Task: estimate the HSE06 result for neutral antisite sulfur on the selenium sublattice (site 1 of 2) in Cd4SSe2Te (space group Pma2) (supercell of 32 atoms).
Answer: calculated widest DOS gap near the Fermi level EF 1.248 eV and calculated energy gap between occupied and unoccupied states 1.248 eV

Experiment gives undoped Cu2O (cuprite, Pn-3m) a band gap of 2.0 eV.
Q: What does r2SCAN+rVV10 give for an indium atom occupying a copper lattice site in cuprite (Cu2O) (1 out of 32)?
A: The calculated widest DOS gap near the Fermi level EF is 0.774 eV and the calculated energy gap between occupied and unoccupied states is 0.774 eV.

Task: estimate the HSE06 result for BaZn2B2O6 (space group P-1).
Answer: calculated widest DOS gap near the Fermi level EF 4.919 eV and calculated energy gap between occupied and unoccupied states 4.919 eV

Task: estimate the GAM result for a neutral arsenic-site vacancy in MgAs2O6 (space group P-31m) (supercell of 27 atoms).
Answer: calculated widest DOS gap near the Fermi level EF 2.483 eV and calculated energy gap between occupied and unoccupied states 0.022 eV

Q: What does HSE06 give for Ba substituting for Rb in Rb2Pt3Se4 (space group Fmmm) (1 in 8)?
A: The calculated widest DOS gap near the Fermi level EF is 1.827 eV and the calculated energy gap between occupied and unoccupied states is 0.000 eV.

When undoped Cu2ZnSiTe4 (stannite, I-42m) is measured, the band gap is 1.47 eV (300 K, direct).
Q: What does HSE06 give for an indium atom occupying a copper lattice site in stannite-type Cu2ZnSiTe4 (1 out of 8)?
A: The calculated widest DOS gap near the Fermi level EF is 0.793 eV and the calculated energy gap between occupied and unoccupied states is 0.000 eV.

Q: What does DD-RSH-CAM give for a neutral molybdenum-site vacancy in La2GeMoO8 (space group I-4) (supercell of 48 atoms)?
A: The calculated widest DOS gap near the Fermi level EF is 2.249 eV, the calculated energy gap between occupied and unoccupied states is 1.693 eV, the net spin magnetic moment per cell is 6 μ_B and the maximum local spin moment is 0.974 μ_B.

As measured, undoped KCdCO3F (P-6m2) has an optical gap of 5.46 eV (powder, UV-vis diffuse reflectance).
Task: estimate the HSE06 result for a barium atom occupying a potassium lattice site in KCdCO3F (space group P-6c2) (1 out of 6).
Answer: calculated widest DOS gap near the Fermi level EF 4.484 eV and calculated energy gap between occupied and unoccupied states 0.000 eV

Q: What does r2SCAN+rVV10 give for a magnesium atom occupying a titanium lattice site in tetragonal PbTiO3 (space group P4mm) (1 out of 8)?
A: The calculated widest DOS gap near the Fermi level EF is 2.200 eV and the calculated energy gap between occupied and unoccupied states is 0.000 eV.

Task: estimate the GW (G₀W₀@r2SCAN) result for a neutral oxygen-site vacancy (4-fold site) in Ca2PtO4 (space group Cmmm) (supercell of 28 atoms) (remark: doubtful).
Answer: calculated widest DOS gap near the Fermi level EF 2.129 eV

Q: What does r2SCAN+rVV10 give for Tl2AlF5 (space group Cmcm)?
A: The calculated widest DOS gap near the Fermi level EF is 4.260 eV and the calculated energy gap between occupied and unoccupied states is 4.260 eV.

When TiO2 (phase not stated) is measured, the band gap is 3.0 eV (bulk).
Q: What does TASK give for ramsdellite TiO2?
A: The calculated widest DOS gap near the Fermi level EF is 3.450 eV and the calculated energy gap between occupied and unoccupied states is 3.450 eV.

Q: What does HSE12s give for AlNbO4 (space group C2/c)?
A: The calculated widest DOS gap near the Fermi level EF is 4.504 eV and the calculated energy gap between occupied and unoccupied states is 4.504 eV.

Task: estimate the HSE06 result for MgCd2ZnO4 (space group Cm).
Answer: calculated widest DOS gap near the Fermi level EF 1.982 eV and calculated energy gap between occupied and unoccupied states 1.982 eV

Task: estimate the PBEsol result for a titanium atom occupying a scandium lattice site in Ba2ScAgO4 (space group P4/mmm) (1 out of 4).
Answer: calculated widest DOS gap near the Fermi level EF 2.156 eV and calculated energy gap between occupied and unoccupied states 0.000 eV

Task: estimate the DD-RSH-CAM result for a selenium atom occupying a sulfur lattice site (site 3 of 4) in BaAl4S7 (space group Pmn21) (1 out of 14).
Answer: calculated widest DOS gap near the Fermi level EF 4.765 eV and calculated energy gap between occupied and unoccupied states 4.765 eV

Q: What does r2SCAN0 give for LuScB2O6 (space group R-3)?
A: The calculated widest DOS gap near the Fermi level EF is 7.808 eV and the calculated energy gap between occupied and unoccupied states is 7.808 eV.

Q: What does r2SCAN give for F substituting for O (site 2 of 2) in LiBiZr2O6 (space group R3) (8.33% F)?
A: The calculated widest DOS gap near the Fermi level EF is 1.745 eV and the calculated energy gap between occupied and unoccupied states is 0.791 eV.

Task: estimate the HSE06 result for Sb substituting for Se in Mg2ZnSSe2 (space group Cmc21) (1 in 16).
Answer: calculated widest DOS gap near the Fermi level EF 1.494 eV, calculated energy gap between occupied and unoccupied states 1.172 eV, net spin magnetic moment per cell 1 μ_B and maximum local spin moment 0.302 μ_B

Task: estimate the r2SCAN result for Cu substituting for Sn in SnGe5SeTe5 (space group P1) (1 in 4).
Answer: calculated widest DOS gap near the Fermi level EF 0.557 eV and calculated energy gap between occupied and unoccupied states 0.000 eV

Q: What does PBEsol give for Cd2Al7GeAs8S2 (space group Cm) (far configuration)?
A: The calculated widest DOS gap near the Fermi level EF is 0.641 eV and the calculated energy gap between occupied and unoccupied states is 0.000 eV.

Q: What does r2SCAN give for a neutral oxygen-site vacancy in Ba2LaRuO6 (space group R-3) (supercell of 30 atoms) (remark: not the ground state)?
A: The calculated widest DOS gap near the Fermi level EF is 0.216 eV and the calculated energy gap between occupied and unoccupied states is 0.000 eV.

As measured, InN (P63mc) has a band gap of 0.7 eV (300 K, direct).
Task: estimate the HSEsol result for InN.
Answer: calculated widest DOS gap near the Fermi level EF 0.629 eV and calculated energy gap between occupied and unoccupied states 0.629 eV

Task: estimate the MS0 result for ordered HfS0.75Se1.25 (space group Pm).
Answer: calculated widest DOS gap near the Fermi level EF 0.802 eV and calculated energy gap between occupied and unoccupied states 0.802 eV